Computed values

| formula | symmetry | system | measured | functional | remark | volume [Å³/atom] |
|---|---|---|---|---|---|---|
| ScCr₂Ge₂ | I4/mmm | biaxially strained by -1.5% in the (001) plane | - | r2SCAN | - | 16.5 |
| CoNiGe₂Si₂ | R-3m | - | - | r2SCAN | - | 13.7 |
| Mn2Co3Zn3 | Pmmm | - | - | r2SCAN | - | 12.4 |
| Na₂CsNbO₄ | I-42m | - | - | r2SCAN | - | 17.9 |
| CrCoRh₆ | P4/mmm | - | - | r2SCAN | - | 13.4 |
| Ta₄C₂Se₂TeS | Cm | - | - | HSE06+D3(BJ) | - | 16.5 |
| ZnRe₃N₆ | P6₃/mcm | - | - | PBEsol | - | 11.1 |
| LaPdAs | P-6m2 | - | - | sX-LDA | - | 21.5 |
| Sc₂PdSi | Amm2 | - | - | r2SCAN | - | 18.6 |
| HoPt3 | Pm-3m | - | volume 16.71 Å³/atom (diffraction) | MS2 | - | 16.5 |
| Sc₂Ni₃PtSi₄ | P-4m2 | - | - | r2SCAN | - | 14.2 |
| Cs₂H₂P₂O₇ | C2/c | - | volume 15.86 Å³/atom (diffraction) | r2SCAN | - | 15.9 |
| La₆UO₁₂ | R-3 | - | volume 16.62 Å³/atom (diffraction) | r2SCAN | - | 16.7 |
| InGaS3 | P61 | at 1.5 GPa | - | HSE06 | - | 23.1 |
| V₂NiAl₂B₂ | Cmmm | biaxially strained by -1% in the (001) plane | - | r2SCAN | - | 10.5 |
| BaPt₂P₂ | P4/nmm | - | - | r2SCAN | - | 20.7 |
| Ba2BN2Br | R-3m | - | - | SG4 | - | 24.7 |
| CuAuGa | I4mm | - | - | r2SCAN | - | 14.9 |
| Ca3ZrO5 | Cmcm | - | - | r2SCAN | - | 13.6 |
| NaO₃ | P2₁ | external pressure of 5 GPa | NaO3 (Imm2) at ambient pressure: volume 13.33 Å³/atom (diffraction) | PBEsol | doubtful: the cell's symmetry or starting geometry may have kept it from a lower structure | 11.4 |
| Sn₂Pt₂S₆TeSe | Cm | - | - | rVV10 | doubtful: it relaxed to a cell whose proportions differ from the given one's by over 8% | 22.7 |
| Ca₂AlGaN₂ | P4mm | - | - | PET-MAD-S 1.6 (machine-learned potential) | - | 15.9 |
| Mo₂CuRh | Pmm2 | - | - | AM05 | - | 13.8 |
| Hf27P16 | Immm | - | - | r2SCAN | - | 17.6 |